Calculated properties

ordered Ge0.25Si0.75 in Pmmn by DFT-PBEsol => computed band gap 0.44 eV
C12H30N8O6Pt in P-1 by DFT-HSE06 => computed band gap 3.61 eV
barium ruthenium germanide BaRuGe in P4/nmm by DFT-HSE06 => computed band gap 0.00 eV
Cu1 Gd1 Se2 Sr1 Te1 in Cmcm by DFT-HSE06 => computed band gap 1.57 eV
rubidium thallium fluoride RbTl2F7 in Cmmm by DFT-PBEsol => computed band gap 2.00 eV
yttrium gallium nitride YGa3N4 in Pmm2 by DFT-HSE06 => computed band gap 2.55 eV
intermetallic Y3Cu2Ga in P4/mmm by DFT-r2SCAN => computed band gap 0.00 eV
As24 Cd16 P8 Sn15 V1 in P1 by DFT-HSE06 => computed band gap 0.78 eV
intermetallic Pd9Mg2Zn in P-3m1 by r2SCAN-L => computed band gap 0.00 eV
TiSiC2 in R3m, (11-20) surface, 6.3 Å film by DFT-r2SCAN (remark: doubtful: the cells may differ in a second way, such as a distortion that only some of them made, so their differences needn't come from the stated change) => computed band gap 0.68 eV
chalcopyrite silver selenogallate by DFT-HSE06 => computed band gap 1.43 eV; vs experiment: band gap 1.8 eV (chalcopyrite, 298 K)
Co2BeZn in P-6m2 by DFT-r2SCAN => computed band gap 0.00 eV
intermetallic Ti5NbRu6 in Immm by DFT-r2SCAN => computed band gap 0.00 eV
phosphoryl tribromide in Pmn21, on the lattice of POCl3 by HSE06+D3 => computed band gap 4.64 eV
intermetallic MgNiGa4 in Cmcm by DFT-r2SCAN => computed band gap 0.00 eV
F4 O2 Rb2 S1 in I4/mmm by CAM-B3LYP => computed band gap 9.73 eV
platinum monosilicide in Pm-3m by DFT-HSE06 => computed band gap 0.00 eV; vs experiment: PtSi (phase not stated): band gap 0 eV (metallic, no gap)
cobalt gallium aluminum sulfide CoGaAlS4 in P4122 by DFT-HSE06 => computed band gap 2.27 eV
SrSe2 in C2/c by DFT-HSE06 => computed band gap 1.49 eV
ruthenium nickel aluminum germanide Ru4NiAl4Ge in Cm by HSE12 => computed band gap 0.00 eV
C16H17NO4SZn in P21 by DFT-HSE06 => computed band gap 3.20 eV
intermetallic Ta8Rh2GaSn in P422 by DFT-HSE06 => computed band gap 0.00 eV
ZnInAsTe in Pmn21 by DFT-HSE06 => computed band gap 1.24 eV
C14H12N2O4 in P-1 by r2SCAN+rVV10 => computed band gap 2.91 eV
NaOH·4H2O in C2 by r2SCAN+rVV10 => computed band gap 5.16 eV
Ni3Te2 in P21/m by r2SCAN+rVV10 => computed band gap 0.00 eV
BaV3O8 in C2/m, +2% biaxial strain in the (001) plane by PBEsol+DMFT => computed band gap 0.00 eV
Al1 As1 Ga1 N1 in Pmc21 by TPSS => computed band gap 0.00 eV
HT-lithium cobalt dioxide by HSEsol => computed band gap 4.21 eV
rubidium silver cadmium selenide RbAgCdSe2 in Cmme by DFT-HSE06 => computed band gap 2.30 eV
LaCuOSe in P4/nmm by r2SCANh => computed band gap 2.61 eV; vs experiment: band gap 2.8 eV (powder, diffuse reflectance absorption edge)
C10H9ClN4OS in P-1 by DFT-HSE06 => computed band gap 3.74 eV